DFT results

[r2SCAN+SOC] tetragonal Pd2VNb (P4/mmm): μ_orb of V (spins ∥ c) = -0.014 μ_B
[rVV10] trigonal ordered Zr0.5Ti0.5Se1.5Te0.5 (P3m1): incompressibility = 34 GPa
[r2SCAN+rVV10 with HSE06 band edges] tetragonal BaTiO3(100) grown on tetragonal Rb2HgO2(001): valence band offset ΔEv (positive if lower in Rb2HgO2) = 0.944 eV, conduction band offset ΔEc (positive if lower in Rb2HgO2) = 0.836 eV
[DFT-r2SCAN] orthorhombic titanium monoselenide (TiSe) (Pnma), biaxial ε∥ = -1.2%, (001) plane: unit cell dimension a = 6.388 angstrom, unit-cell parameter b = 3.439 angstrom, unit cell dimension c = 6.303 angstrom, ρ = 6.084 g cm⁻³, average distance from each atom to its closest neighbor = 2.526 angstrom, min. Ti–1NN distance = 2.526 angstrom [experiment: TiSe (Pnma): a = 6.462, b = 3.494, c = 6.222 Å (diffraction, on the paper's own axes)]
[DFT-r2SCAN] orthorhombic Ga4Ag (Cmcm): ε″ (interband, 3 eV) = 13, ε″ (interband, 5 eV) = 3.6
[r2SCAN+rVV10] ZrO2-TiO2 glass (molar ratio 90:10) (remark: a learned potential made the glass; this method failed its lab check; its conductivities tend to be low): vibrational thermal conductivity at 100 K in the Allen–Feldman model = 0.505 W/(m·K), vibrational thermal conductivity at 150 K in the Allen–Feldman model = 0.731 W/(m·K), vibrational thermal conductivity at 200 K in the Allen–Feldman model = 0.891 W/(m·K), vibrational thermal conductivity at 250 K in the Allen–Feldman model = 1.00 W/(m·K), vibrational thermal conductivity at 400 K in the Allen–Feldman model = 1.18 W/(m·K), vibrational thermal conductivity at 500 K in the Allen–Feldman model = 1.23 W/(m·K)
[DFT-r2SCAN] tetragonal HgCu2Ba4Tl2O10 (I4/mmm): calculated bandgap energy = 0.00 eV
[r2SCAN+rVV10] orthorhombic MnLa3S6 (Cmc2_1), T = 300 K: phonon thermal conductivity (κph) = 1.7 W/(m·K), phonon thermal conductivity of the isotopically pure crystal = 1.7 W/(m·K), lattice thermal conductivity κL for 100 nm grains = 1.2 W/(m·K), thermal diffusivity due to phonons = 1.2 mm²/s, heat capacity at constant volume (Cv) = 1.49 MJ/(m³ K), heat-capacity-weighted anharmonic linewidth-to-frequency ratio in percent = 2.6
[HSE06+SOC] orthorhombic BeSiAsP (I2_12_12_1): S_undoped(900 K) with DOS scattering = -503 uV/K
[DFT-r2SCAN] CaNi6In6 (Immm): shear modulus = 52.4 GPa, elastic modulus = 136 GPa, Poisson's ratio ν = 0.30, ρ = 8.42 g cm⁻³, B = 113 GPa, universal anisotropy index (5G_V/GR + KV/KR − 6) = 0.31
[r2SCAN+rVV10] CaLa2Sb2 (P4/mbm): ωp = 1.50 eV, rms electron group velocity at EF = 3.10 ×10⁵ m/s, product of electrical resistivity ρ and carrier mean free path λ = 72.1 ×10⁻¹⁶ Ω m², minimum plasma energy ħω_p = 1.28 eV, maximum plasma frequency = 1.60 eV, resistivity scaling figure of merit ρλ for the best axis = 62.3 ×10⁻¹⁶ Ω m²
[DFT-r2SCAN] orthorhombic Cu4Ho3Si4 (Immm): ωp = 3.22 eV, rms electron group velocity at EF = 5.76 ×10⁵ m/s, product of electrical resistivity ρ and carrier mean free path λ = 29.5 ×10⁻¹⁶ Ω m², minimum plasma energy ħω_p = 2.47 eV, maximum plasma frequency = 3.98 eV, resistivity scaling figure of merit ρλ for the best axis = 21.3 ×10⁻¹⁶ Ω m²
[DFT-r2SCAN] tetragonal KTlH2F4 (I422): hydrogen 1s occupation number per atom = 0.3, normalized first moment of the occupied H 1s projected density of states about the VBM = -6.91 eV, fluorine 2p occupation number per atom = 5.6, normalized first moment of the occupied F 2p projected density of states about the VBM = -3.29 eV
[r2SCAN+rVV10] cubic CuBr(110)/tetragonal Ga2AsP(112) [zincblende (110)], fit 2: ideal work of separation = 1.02 J m-2, shortest cross-interface distance d_min = 2.17 angstrom, interfacial dipole step Δ_dip = 0.03 eV
[DFT-r2SCAN] orthorhombic In4Ni2Er5 (Pbam) (remark: metallic, and in good metals electrons carry most of the heat): K/μ = 1.81, vl = 3.72 km/s, shear wave velocity = 2.10 km/s, vm = 2.34 km/s, Debye temperature = 247 K, glass limit of κ_lat = 0.55 W/(m·K)
[r2SCAN+U+rVV10] monoclinic Cu(NH3)2CO3 (P2_1/c): avg. Bader vol. (Cu) = 10.8 Å^3, avg. Bader vol. (C) = 3.2 Å^3, avg. Bader vol. (O) = 14.8 Å^3, avg. Bader vol. (N) = 14.5 Å^3, avg. Bader vol. (H) = 3.0 Å^3